First-principles data

Formula, Symmetry, Case, Theory, Remark, Result, measured
MgRuZn6, C2/m, Mössbauer signal from 99Ru nuclei, DFT-r2SCAN, -, Ru isomer shift relative to Ru metal -0.65 mm/s; Ru quadrupole coupling constant -0.24 mm/s; V_zz(Ru) -3.16 ×10²¹ V/m²; EFG asymmetry (Ru) 0.26, -
ZrTiCo2, Fm-3m, -, DFT-r2SCAN, -, d ln μ/d ln V of the magnetic moment μ 1.92; bulk modulus −V(∂P/∂V) 142 GPa, -
Ca2RhZrO6, P21/c, -, DFT-r2SCAN, -, V/N 12.1 Å3/atom, -
VO(AsO4) (vanadyl arsenate), Pnma, p-type conduction, HSE06+SOC, -, peak thermoelectric power factor per relaxation time at 300 K 13 ×10¹⁰ W/(m K² s); peak thermoelectric power factor per relaxation time at 600 K 23 ×10¹⁰ W/(m K² s); peak thermoelectric power factor per relaxation time at 900 K 28 ×10¹⁰ W/(m K² s), -
Ac2Pd2Au, Cmmm, -, DFT-r2SCAN, -, mean Bader charge on actinium atoms 1.63 e; mean Bader charge on palladium atoms -1.02 e; mean Bader charge on gold atoms -1.23 e, -
TlAlPo2, I4/mcm, -, r2SCAN+rVV10, -, electron effective mass m_n* (density of states) 0.33 m_e; N_c at 300 K 4.8e+18 cm⁻³; energy of the next conduction band above the lowest one 1.52 eV; hole eff. mass 0.48 m_e; m_dh* 0.93 m_e; N_v at 300 K 2.3e+19 cm⁻³, -
PbMgO3, R3c, -, AFQMC on cohesion (with the RPA's size correction), -, E_coh (AFQMC) 4.50 eV atom⁻¹; relative correlation contribution to the cohesive energy 47.9 %, -
Sr2YAlO5, P21, -, DFT-r2SCAN, -, density ρ 4.61 g/cm^3; energy above the convex hull of competing phases 20 meV per atom; cohesive energy 6.19 eV atom⁻¹, -
SrCuAlS3, P21/m, -, DFT-r2SCAN, -, ΔE(VB1–VB2) 0.48 eV, -
ErBi, Fm-3m, holes, r2SCAN+SOC, "The undoped crystal's own electrons and holes change the coefficient by 10 μV/K or more up to 10²¹ per cm³ at 300 K, up to 10²¹ at 600 K and up to 10²¹ at 900 K, and the second set's often at heavier doping and lower temperature too. Those values, of which some even have their sign reversed, hang on the overlap, and on giving electrons and holes the same relaxation time. r2SCAN can close a real gap. In the DFT code and without spin-orbit coupling, HSE06 gives these bands no gap", "S (300 K, doping 1e+18 cm⁻³) -6 μV/K; S (300 K, doping 1e+19 cm⁻³) -6 μV/K; S (300 K, doping 1e+20 cm⁻³) -6 μV/K; S (300 K, doping 1e+21 cm⁻³) -1 μV/K", -
InGa6As5Sb2, Imm2, "point defect V_As^{0} (site 5 of 5), 28-atom supercell, referenced to the pure elements", DFT-PBEsol, -, E_f 2.70 eV, -
Mg2ZnS3, Cc, "Zn on Mg's site, site 4a at 0.0 0.25 0.5, in the growth that favours it most", r2SCAN with HSE06 band edges, -, defect formation energy of the +2 charge state for E_F at the valence band edge 0.34 eV; defect formation energy of the 0 charge state for E_F at the valence band edge -0.01 eV, -
Na2PtS2, Cmc21, -, DFT-r2SCAN, signs depend on the cell's orientation, Pockels coefficient r51 -2.82 pm/V; Pockels coefficient r33 1.74 pm/V; Pockels coefficient r23 -1.63 pm/V; Pockels coefficient r13 -1.22 pm/V; Pockels coefficient r42 -0.11 pm/V, -
Ba(O2)5, P4/mmm, -, r2SCAN+rVV10, -, highest spin moment in any atom-centred sphere 0.57 Bohr magnetons, -
SrRuOsO6, P312, "(11-20) surface, 10.5 Å film", DFT-PBEsol, -, avg. NN distance r_NN 1.927 Å; film thickness t from the outermost nuclear positions 10.31 Å; min. internuclear distance 1.709 Å, -
CaMgYZn, -, "(110) film, about 10 Å thick", vdW-DF3-opt1, -, workfunction 3.33 eV, -
C2H18CdN2O12S2, P-1, -, r2SCAN+rVV10, -, mean Bader charge on nitrogen atoms -1.17 e; mean Bader charge on hydrogen atoms 0.47 e; mean Bader charge on cadmium atoms 1.47 e; mean Bader charge on carbon atoms 0.31 e; mean Bader charge on sulfur atoms 4.07 e; mean Bader charge on oxygen atoms -1.37 e, -
Y3InO, P4/nmm, -, DFT-r2SCAN, -, magnitude of e²qQ/h at the O site 1.94 MHz; highest NQR transition frequency for O 0.581 MHz, -
Sr4BiSe2I, P2/m, -, r2SCAN+rVV10 shifted to the HSE06 gap, -, "real part of the refractive index for E ∥ b at 589 nm 2.73; n (λ = 589 nm, E at 44° to a) 2.73; refractive index at 589 nm at 25° to the c axis 3.02", -
Ag4HgSi2S7, Cc, -, DFT-r2SCAN, signs depend on the cell's orientation, e31 coefficient 0.44 C/m²; e32 coefficient -0.37 C/m²; e33 coefficient 0.08 C/m²; e35 coefficient 0.61 C/m², -
Eu3P3N7, P2/c, -, r2SCAN shifted to the HSE06 gap, -, long-wavelength refractive index 2.29; ε_inf 5.23; 589 nm refractive index 2.53; long-wavelength birefringence 0.079; birefringence at 589 nm 0.172; direct-transition absorption onset at α = 1 × 10⁴ cm⁻¹ 2.41 eV, -
ScTe2, P-1, -, DFT-r2SCAN, -, V/N 31.1 Å3/atom, -
LiCoF4, P21/c, -, r2SCAN+U, -, Néel temperature 119 K; MFA critical temperature T_c 221 K; paramagnetic Curie–Weiss temperature -222 K; magnon band width 29 meV; maximum magnon velocity v_max 12 km/s; lowest magnon velocity 2.5 km/s, "Néel temperature = 150 K (by neutron diffraction, on a powder)"
Y2Pd4P3, I-4m2, -, DFT-r2SCAN, -, real part of the dielectric function at 633 nm 2.2; imaginary part of the dielectric function at 633 nm 15, -